ZnGeN₂(010) (Pna2₁) with a BaAg₅(112̄1) (P6/mmm) overlayer was studied in r2SCAN+rVV10 with HSE06 band edges (remark: this method failed a lab check: a barrier's change between two metals on one substrate), where its electron barrier equals 1.50 eV and its hole barrier equals 1.76 eV.
Sr₄Ag in Pm3̄m was studied in r²SCAN, where its magnetisation equals 0.007 T and its spin polarisation at Fermi level equals -17 %.
Within r²SCAN, Sr2LaIrO6 in R-3 is found to have a magnetisation of 0.16 T and a spin polarisation at Fermi level of -100 %.
Within r²SCAN, La₃ScIn₁₂ in P4/mmm is found to have an electrons per atom (filled shells, La 5d) of 2.5, a band centre from the Fermi level (filled shells, La 5d) of -2.09 eV, an electrons per atom (filled shells, La 4f) of 0.1, a band centre from the Fermi level (filled shells, La 4f) of -1.13 eV, an electrons per atom (filled shells, Sc 3d) of 1.9 and a band centre from the Fermi level (filled shells, Sc 3d) of -1.55 eV.
ZrV₂S₅Se in Cm was studied in r2SCAN+rVV10, where its lowest optical phonon at the zone centre (negative if imaginary) equals 64.42 cm⁻¹.
Within OFR2, WMn₂AlB₄ in Pmmm (lattice parameters set to CrMn₂AlB₄ values) is found to have a density of states within about 0.2 eV of the Fermi level of 0.439 states/eV per atom, a spin polarisation near the Fermi level of 44.23 % and a largest spin moment on one atom of 0.986 μB.
Li₂AlH₅ in P4/mmm was studied in GGA-PBEsol (remark: doubtful: the cell is unstable against strain in DFT), where its elastic constant C11 equals 67.93 GPa, its elastic constant C12 equals -2.59 GPa, its elastic constant C13 equals 5.53 GPa, its elastic constant C33 equals 114.7 GPa and its elastic constant C44 equals -62.33 GPa.
Y₂ScAlO₆ in C2/m was studied in SevenNet-0+D3(BJ) (machine-learned potential), where its shear modulus (Hill average) equals 67.74 GPa, its Young's modulus (Hill average) equals 179.5 GPa, its Poisson's ratio (Hill average) equals 0.325, its longitudinal speed of sound in a polycrystal equals 7.192 km/s, its transverse speed of sound in a polycrystal equals 3.663 km/s and its elastic Debye temperature equals 543.4 K.
Within r²SCAN, Yb₂PdGe₆ in Cmce is found to have a reflectance (450 nm) of 53 %, a reflectance (550 nm) of 51 %, a reflectance (633 nm) of 51 % and a reflectance (650 nm) of 51 %.
Within G0W0+BSE, B-tantala in C2/c ((100) in-plane biaxial strain of -2%) is found to have a binding energy of the lowest direct exciton of 0.478 eV, an energy of the lowest bright exciton of 4.733 eV and a refractive index at 589 nm with excitons of 2.380. Experiment gives unstrained Ta2O5 (phase not stated) a refractive index of 2.28 (at 400 nm).
Ca₂IrCuAl₄ in Amm2 was studied in r²SCAN, where its field gradient Vzz (Cu) equals -1.90 ×10²¹ V/m², its quadrupole coupling size (Cu) equals 10.1 MHz and its highest NQR line (Cu) equals 5.06 MHz.
Within GGA-PBEsol, α-tellurium dioxide (-3% biaxial strain parallel to (110), zero out-of-plane strain) is found to have a lowest optical phonon at the zone centre (negative if imaginary) of 65.52 cm⁻¹, a mean electronic relative permittivity of 6.449 and a long-wavelength refractive index (mean over directions) of 2.539. As measured, unstrained TeO2 (alpha, tetragonal paratellurite, P41212) has an electronic permittivity of 5.38 (single crystal, along c, 300 K, FT-IR reflectance). As measured, unstrained TeO2 (paratellurite, P41212) has a refractive index of 2.41 (single crystal).
a-Ta₀.₅₂Bi₀.₃₅Ge₀.₁₃Ox was studied in r2SCAN+rVV10 (remark: a learned potential made the glass), where its Cahill-Pohl minimum thermal conductivity at 300 K equals 0.64 W/(m K), its Cahill-Pohl minimum thermal conductivity at high temperature equals 0.68 W/(m K), its longitudinal speed of sound equals 3.53 km/s and its transverse speed of sound equals 1.90 km/s.
Within r2SCAN+rVV10, Im-3m V(100) on P21/c Ag2SiS3(001) (remark: this method failed a lab check: work of separation) is found to have a work of separation of 2.88 J/m².
ScNiLiAl in F4̄3m was studied in HSE, where its density of states within about 0.2 eV of the Fermi level equals 0.636 states/eV per atom, its mean Fermi velocity equals 3.836 10⁵ m/s, its shear modulus (Hill average) equals 50.88 GPa, its Young's modulus (Hill average) equals 129.1 GPa, its elastic constant C11 equals 150.7 GPa and its elastic constant C12 equals 63.78 GPa.
Within r²SCAN, NbCoRuZn in F4̄3m is found to have an electrons per atom (filled shells, Zn 3d) of 9.9 and a band centre from the Fermi level (filled shells, Zn 3d) of -7.07 eV.